Simulation summary

AcBeH5 in R-3c by r2SCAN meta-GGA => E_form -0.5 eV per atom
Cl6Cs2Sb in #141 by r2SCAN+rVV10 => bulk modulus divided by modulus of rigidity 1.78, v_l 2.59 km/s, v_t 1.47 km/s, mean sound velocity v_m 1.63 km/s, Debye characteristic temperature 155 K, minimum lattice thermal conductivity 0.31 W/mK
NaAuSe2 in C2/m by MACE-MPA-0 (machine-learned potential) (remark: without LO-TO splitting) => highest-frequency Γ mode without LO–TO splitting 207 cm-1; vs expt.: NaAuSe2 (P21/c): highest zone-centre phonon = 236 cm⁻¹ (powder, far-IR absorption)
FNb3O7 in #65 by r2SCAN meta-GGA => E_form -2.9 eV per atom
cation-ordered wurtzite N4WZn3 by G0W0 with spin-orbit coupling => computed band gap E_g 3.8 eV; vs expt.: band gap = 4.0 eV (powder, diffuse reflectance)
MnRu3Ga2 in Cmmm by r2SCAN with spin–orbit coupling => μ₀M_spin 0.36 T
film of tetragonal NbP(001) on rhombohedral Ti2O3(01-12) by r2SCAN+rVV10 => minimum distance across the interface d_min 2.13 Å
InTe in #12 by rev-vdW-DF2 => bulk modulus 21 GPa; vs expt.: InTe (I4/mcm): bulk modulus = 28.7 GPa (high-pressure diffraction)
F4ORe in #15 by r2SCAN+rVV10 => paramagnetic Curie–Weiss temperature -1.1 K; vs expt.: F4ORe (phase not stated): Curie-Weiss temperature = -34 K (magnetic susceptibility)
BaO3Pt in #186, (11-20) surface, top layer O, then BaPtO, from the bulk band edges by r2SCAN meta-GGA => valence band maximum below the vacuum level 5.2 eV
Zn2GaSn in Pmma by MS-PBEl (remark: doubtful: it includes the strain energy of another functional's geometry) => E_form 0.1 eV per atom
BaMgCoF6 in C2/c, (111) surface, ending in F over F and Mg, from the bulk band edges by HSE06 hybrid DFT => valence band maximum below the vacuum level 6.8 eV
Ti4GeSb2 in I4/mcm by r2SCAN meta-GGA => logarithmic volume derivative of the magnetic moment 5.88, bulk modulus 91.0 GPa
AlP/AlAs0.375P0.625 heterojunction, pseudomorphic on AlAs0.375P0.625(001) by HSE06 with spin–orbit coupling => conduction band offset (AlAs0.375P0.625 relative to AlP) 0.166 eV, valence band offset (AlP relative to AlAs0.375P0.625) -0.192 eV, computed band gap E_g of AlP 2.103 eV, computed band gap E_g of AlAs0.375P0.625 2.078 eV
C3H10Cl2N2Pd in #57 by r2SCAN+rVV10 => hole effective mass along b 0.52 m_0, effective hole mass parallel to a 33 m_0
Cu2GaNi6 in #136 by r2SCAN meta-GGA => Fermi-level DOS projected onto Ni 3d orbitals (per eV per Ni atom) 1.08, Fermi-level DOS projected onto Cu 3d orbitals (per eV per Cu atom) 0.21, Fermi-level DOS projected onto Ga 4s orbitals (per eV per Ga atom) 0.081, Fermi-level DOS projected onto Ga 4p orbitals (per eV per Ga atom) 0.18